AlGeSi6 in R3, on the lattice of SnGeSi6
functional: HSE06
calculated energy gap: 0.00 eV

orthorhombic Ca4BiNTe in Cmcm
functional: r2SCAN with spin–orbit coupling
remark: The undoped crystal's own electrons and holes change the coefficient by 10 μV/K or more up to 10¹⁸ per cm³ at 900 K, and the second set's often at heavier doping and lower temperature too. Those values hang on the gap, and on giving electrons and holes the same relaxation time. r2SCAN usually makes a gap too narrow. HSE06 gives these bands a gap of 0.87 eV
intrinsic thermopower at room temperature with a scattering rate proportional to the density of states: 334 μV/K
intrinsic thermopower at 600 K with a scattering rate proportional to the density of states: 79 μV/K
intrinsic thermopower at 900 K with a scattering rate proportional to the density of states: 0 μV/K

CdSrBiAsO6 in R3
functional: PBEsol
remark: without LO-TO splitting
highest optical phonon frequency at Γ: 661 cm^-1

hexagonal LiHoGe in P-62m
functional: r²SCAN
centroid of the phonon DOS: 202 cm^-1
Debye temperature Θ_D based on the mean phonon frequency ⟨ω⟩: 388 K
largest gap in the vibrational density of states (VDOS): 115 cm^-1
zero-point vibrational energy (ZPVE): 37.6 meV per atom
constant-volume specific heat (Cv, 298 K): 0.277 J g⁻¹ K⁻¹

tetragonal HfZrZnAl in I-4m2
functional: r²SCAN
density of states at the Fermi level with spin-orbit coupling: 0.72 per eV per atom
cohesive energy with SOC: 4.50 eV/atom

Al0.38Hf0.36La0.26O1.68 glass
functional: r2SCAN+rVV10
remark: a learned potential made the glass; this method failed its lab check; its conductivities tend to be low
diffuson thermal conductivity (Allen-Feldman) at room temperature: 0.759 W/m·K
heat diffusivity at room temperature: 0.327 mm²/s

rhombohedral Cr2AlC in R-3m
functional: r²SCAN
absolute value of eQV_zz/h at the aluminum nucleus: 14.5 MHz
highest nuclear quadrupole resonance frequency of aluminum: 4.36 MHz
electric field gradient (EFG) V_zz at carbon nuclei: 0.10 ×10²¹ V/m²
asymmetry parameter of the electric field gradient at C: 0.00

hexagonal NbN in P-62m
functional: r²SCAN
magnetic moment: 0.00 μ_B/atom

monoclinic Pd2Cu5Au2 in C2/m
functional: r²SCAN
N_4d(E_F) of Pd in states/(eV·Pd atom): 0.27
N_3d(E_F) of Cu in states/(eV·Cu atom): 0.11
N_5d(E_F) of Au in states/(eV·Au atom): 0.085

monoclinic ZrIBr in Cm
functional: r²SCAN
E_form: -1.24 eV/atom

BiGaSe3 in P21/m
functional: r2SCAN+rVV10
remark: has imaginary modes
most negative phonon frequency: -13 cm^-1
upper limit of the phonon spectrum: 315 cm^-1

orthorhombic Bi2CuScS5 in Cmc2_1
functional: r²SCAN
elastic constant C11: 113 GPa
elastic constant C12: 10.9 GPa
elastic constant C13: 22.1 GPa
elastic constant C22: 24.2 GPa
elastic constant C23: 13.1 GPa
elastic constant C33: 55.8 GPa

tetragonal Zr9Ni11 in I4/m
functional: r²SCAN
abs. cross section per particle volume (small sphere in water, 400–700 nm): 13 μm²/μm³
abs. cross section per particle volume (small sphere in water, 700–1350 nm): 5.4 μm²/μm³

Cu on Cd2SeTe(001)
functional: r²SCAN
interfacial energy: 1.06 J m-2

chalcopyrite AgGaS2 in I-42d
functional: PBE0
remark: the highest of several in any direction
ν_LO(Γ): 397 cm^-1

InP, +1% (110) biaxial strain
functional: LDA
remark: without LO-TO splitting
highest optical phonon frequency at Γ: 303 cm^-1
expt.: unstrained InP (zinc blende, F-43m): highest zone-centre phonon = 302 cm⁻¹ (confocal micro-Raman)